Simulation summary

Within DFT-PBEsol, Rh5Ni3 (space group I-4m2) (with the lattice vectors of Co5Ni3) is found to have a DOS near E_F (about ±0.2 eV) of 1.550 states/eV per atom.

Within DFT-r2SCAN, AgBSe2(110) (space group I-42d) (4.0 Å thick layer) is found to have an E_vac − E_VBM of 6.17 eV.

K2AlF5 (space group P4/mmm) was studied in DFT-r2SCAN, where its cell volume per atom equals 16.1 Å^3/atom. Experimentally, it has a volume of 16.45 Å³/atom (diffraction).

Within r²SCAN+rVV10, 4H SiC(10-10) on a MgRh2O4(111) substrate is found to have a work of separation (WoS) of 3.67 J/m^2, a shortest film–substrate distance of 1.72 Å and an interfacial dipole of 2.77 eV.

Within DFT-PBEsol, Mg3HgZn4S8 (space group P3m1) (remark: doubtful) is found to have an average ε_∞ of 5.668, a mean phonon thermal conductivity κ_ph at a temperature of 300 K of 4.634 W/(m·K), a κ_L perpendicular to c at room temperature of 6.198 W/(m·K), a lattice thermal conductivity in the c direction at room temperature of 1.506 W/(m·K), an average lattice thermal conductivity of the isotopically pure crystal at room temperature of 4.811 W/(m·K) and a long-wavelength refractive index n_∞ averaged over polarisation directions of 2.381.

Within PBEsol+U, InRh5S8 (space group F-43m) is found to have an elastic tensor component C11 of 139 GPa, an elastic tensor component C12 of 99.2 GPa and an elastic tensor component C44 of 39.1 GPa.

Within r²SCAN+rVV10, ZrTe5(010) on a LiNbO2(0001) substrate is found to have a shortest film–substrate distance of 2.70 Å and an interfacial dipole of 2.77 eV.

Within SevenNet-l3i5 (machine-learned potential), ScCoH6 (space group R-3m) is found to have a Voigt–Reuss–Hill shear modulus of 25.68 GPa, a polycrystalline Young's modulus (Hill) of 71.96 GPa, a C11 of 180.4 GPa, a C12 of 104.8 GPa, a C13 of 93.62 GPa and a C33 of 151.6 GPa.

Within DFT-r2SCAN, TmPd2Si2(001) (space group I4/mmm) (outermost layer Tm, subsurface Si) is found to have a work function of 3.00 eV.

AuGaO2 (space group P6_3/mmc) was studied in DFT-HSE06 (remark: doubtful: differences from other cells or methods may come from unequal k-meshes, smearings or other settings), where its computed VBM–CBM gap equals 1.06 eV.

Within DFT-HSE06, SnGeO4 (space group I-4m2) (at 5 GPa) is found to have a computed E_g (direct) of 4.093 eV.

RhZn7 (space group Fm-3m) was studied in DFT-r2SCAN, where its shear modulus μ equals 45.2 GPa, its elastic modulus equals 121 GPa, its Poisson ratio equals 0.34, its mass per unit volume equals 8.49 g/cm³, its bulk modulus equals 124 GPa and its Ranganathan–Ostoja-Starzewski anisotropy index equals 1.5.

Na5Er4Si4O16F (space group I-4) was studied in DFT-r2SCAN, where its refractive index for light polarized perpendicular to the c axis equals 1.715 and its refractive index for polarisation parallel to the c-axis equals 1.729.

Ni7Pt5 (space group P1) was studied in DFT-r2SCAN, where its DOS at the Fermi level equals 0.79 per eV per atom.

Within DFT-r2SCAN, Rb3PbF6 (space group P2_1/c) is found to have a F 2p PDOS per atom integrated over occupied states of 5.7 and an occupied F 2p band center relative to the valence band maximum of -3.44 eV.

Within r²SCAN + spin-orbit coupling, electron transport in In3AlN4 (space group Cm) (remark: The undoped crystal's own electrons and holes change the coefficient by 10 μV/K or more up to 10¹⁸ per cm³ at 900 K, and the second set's often at heavier doping and lower temperature too. Those values hang on the gap, and on giving electrons and holes the same relaxation time. r2SCAN usually makes a gap too narrow. HSE06 gives these bands a gap of 1.42 eV) is found to have a Seebeck coefficient S at T = 600 K and doping concentration 1e+18 cm⁻³ of -307 μV K⁻¹, a Seebeck coefficient S at T = 600 K and doping concentration 1e+19 cm⁻³ of -136 μV K⁻¹ and a Seebeck coefficient S at T = 600 K and doping concentration 1e+20 cm⁻³ of -45 μV K⁻¹.

Within r²SCAN+rVV10, Sr3Pd4Bi2 (space group C2/m) is found to have an interband part of Im ε(ω) at a photon energy of 0.5 eV of 12, an interband part of Im ε(ω) at a photon energy of 0.75 eV of 18, an interband part of Im ε(ω) at a photon energy of 1 eV of 22, an interband part of Im ε(ω) at a photon energy of 1.25 eV of 19, an interband part of Im ε(ω) at a photon energy of 1.5 eV of 21 and an interband part of Im ε(ω) at a photon energy of 2 eV of 16.

ScCo2Zn (space group Fm-3m) was studied in DFT-r2SCAN, where its mass per unit volume equals 7.05 g/cm³, its cohesive energy equals 3.82 eV/atom and its electronic density of states at the Fermi level N(E_F) equals 0.608 per eV per atom.

Within DFT-r2SCAN, Ni2InP (space group Pmmn) is found to have an interband part of Im ε(ω) at a photon energy of 0.5 eV of 41, an interband part of Im ε(ω) at a photon energy of 0.75 eV of 46, an interband part of Im ε(ω) at a photon energy of 1 eV of 32, an interband part of Im ε(ω) at a photon energy of 1.25 eV of 20, an interband part of Im ε(ω) at a photon energy of 1.5 eV of 18 and an interband part of Im ε(ω) at a photon energy of 2 eV of 20.

Within DFT-r2SCAN, Ru2Co2Ni3 (space group Cmmm) is found to have a net magnetic moment μ of 1.23 μB/atom.

Within DFT-r2SCAN, Ca2YIn2 (space group Pnma) is found to have a principal EFG component V_zz at the Y site of 1.51 ×10²¹ V/m² and an Y quadrupolar asymmetry parameter η_Q of 0.60.

SrMnSi2O6 (space group C2/c) (at T = 300 K) was studied in r²SCAN+U, where its lattice thermal conductivity (κ_l) along [100] equals 4.0 W/(m·K), its lattice thermal conductivity along the b axis equals 3.3 W/(m·K) and its κ_ph ∥ c equals 5.7 W/(m·K).

La2Co2GaC (space group Immm) was studied in DFT-r2SCAN, where its principal EFG component V_zz at the La site equals 12.4 ×10²¹ V/m², its La quadrupolar asymmetry parameter η_Q equals 0.36, its magnitude of the La quadrupole coupling constant equals 61.6 MHz, its La NQR frequency ν_NQR (highest line) equals 13.0 MHz, its principal EFG component V_zz at the Co site equals -3.73 ×10²¹ V/m² and its Co quadrupolar asymmetry parameter η_Q equals 0.93.

Fm-3m BaO(100) on Cm InGa3N4(010) [wurtzite (11-20)] was studied in r²SCAN+rVV10, where its work of separation (WoS) equals 1.64 J/m^2, its shortest film–substrate distance equals 2.03 Å and its interfacial dipole equals -3.88 eV.

LiCd2InSe4 (space group I-42m) was studied in DFT-HSE06, where its a equals 6.079 Å, its c-axis length equals 11.99 Å, its mass per unit volume equals 4.964 g/cm³, its average nearest-neighbor distance equals 2.594 Å, its distance from lithium to the closest atom in its first coordination shell equals 2.568 Å and its maximum first-shell Li–neighbour separation r_max equals 2.568 Å.

Within DFT-r2SCAN, La3Ni4Si4(010) (space group Immm) (outermost layer La3Ni4Si4, subsurface La3Ni4Si4) is found to have a perpendicular relaxation of the outermost lanthanum atoms away from the slab's central plane of -0.11 Å.

Ba4InGa3Bi4 (space group P3m1) was studied in PET-MAD-S 1.6 (machine-learned potential), where its bulk modulus B_0 equals 34 GPa.

TiNb2 (space group I4/mmm) was studied in TM, where its DOS near E_F (about ±0.2 eV) equals 1.830 states/eV per atom and its average Fermi velocity equals 3.087 10⁵ m/s.

Within r²SCAN+rVV10 with HSE06 band edges, V(110) on AlF3(01−12) (rhombohedral trifluoride structure) is found to have an n-type SBH of 3.22 eV.

MgNi2Zn3 (space group P6/mmm) was studied in DFT-HSE06, where its lowest optical-branch frequency at the BZ center (negative for an imaginary mode) equals 38.85 1/cm.

Within rev-vdW-DF2, B2 MnPd (space group Pm-3m) (+2.4% biaxial strain in the (001) plane, other dimensions held) (remark: not the ground state) is found to have a net magnetic moment μ of 2.22 μB/atom.

Sm6IrO12 (space group R-3) was studied in DFT-PBEsol (remark: doubtful), where its net magnetic moment μ equals 1.42 μB/atom.